First-principles data

crystal & symmetry & case & functional & result & experiment \\
\hline
PbTi3O7 & P21/m & - & r2SCAN+rVV10 & bulk modulus B 155 GPa & - \\
C$_{24}$H$_{42}$As$_2$Cl$_2$Pt & P$\bar{1}$ & - & r2SCAN+rVV10 & elastic stiffness C44 4.6 GPa; elastic stiffness C55 5.6 GPa; elastic stiffness C66 6.8 GPa; elastic stiffness C14 0.9 GPa; elastic stiffness C15 -1.1 GPa; elastic stiffness C16 0.6 GPa & - \\
Au7GeTcSb7F48 & P1 & - & r2SCAN+rVV10 & volume per atom 15 Å^3/atom & - \\
Ca$_2$NiI & P2$_1$/m & - & hybrid DFT (HSE06) & calculated electronic band gap 0.0 eV & - \\
manganese dioxide & P4$_2$/m & absolute temperature 300 K & r2SCAN+U & median group speed of heat-carrying modes in the direction of poorest heat conduction 3.1 km/s; median relaxation time of heat-carrying phonons along the lowest-κ direction 81 ps & - \\
zincblende manganese(II) telluride & - & - & PBEsol+DMFT & max. long-lived d moment (PM state) 4.248 μ_B; largest unscreened (instantaneous) d-shell local moment 4.306 μ_B & - \\
interface of CdMgTe (Cd content 81.25%) with MgTe, pseudomorphic on Cd$_{0.8125}$Mg$_{0.1875}$Te(001) & - & - & HSE06 + spin-orbit coupling & conduction band offset of MgTe with respect to Cd$_{0.8125}$Mg$_{0.1875}$Te 0.837 eV; valence band offset of Cd$_{0.8125}$Mg$_{0.1875}$Te with respect to MgTe 0.546 eV; calculated band gap E$_g$ of Cd$_{0.8125}$Mg$_{0.1875}$Te 1.57 eV; calculated band gap E$_g$ of MgTe 2.95 eV & - \\
InSn$_3$Sb & Imm2 & - & r2SCAN+rVV10 & bulk modulus B 45 GPa & - \\
Au2AlGaSe4 & I222 & - & GW (G₀W₀@HSE06) & calculated electronic band gap 1.7 eV & - \\
marcasite-type FeSe2 & Pnnm & - & rVV10 & bulk modulus B 110 GPa & bulk modulus 114.1 GPa (marcasite-type orthorhombic, single crystal, 300 K, single-crystal X-ray microdiffraction in diamond anvil cell) \\
Cs$_2$SrPb(CO$_3$)TeF$_2$ & P$\bar{6}$m2 & - & DFT (r2SCAN) & volume per atom 23 Å^3/atom & - \\
ScCoGa2 & Cmcm & (001) surface, ending in Ga over ScCo & DFT (r2SCAN) & work function 4.5 eV & - \\